formula	space group	system	theory	V/N [Å³ per atom]	experiment
rock-salt NbC	Fm-3m	-	GGA-PBE	11.3	volume = 11.16 Å³/atom (diffraction)
GaBP2	P3m1	ε_biax = +2% in the (0001) plane	GGA-PBEsol	16.1	-
half-Heusler TiCoSb	F-43m	at 8 GPa	r²SCAN	16.0	-
ScRh3Be	Pm-3m	-	r²SCAN	14.1	-
tantalum(V) oxide	Pmm2	uniaxial [100] strain of -1%	GGA-PBE	12.7	unstrained Ta2O5 (Pmmm): volume = 12.73 Å³/atom (diffraction)
InAl2P2N	I-4m2	-	PET-OMAD-S (machine-learned potential)	17.7	-
Cs2OsO4Cl2	R3m	-	r²SCAN+rVV10	28.6	-
CsNp2Se6	Immm	-	r²SCAN	31.0	-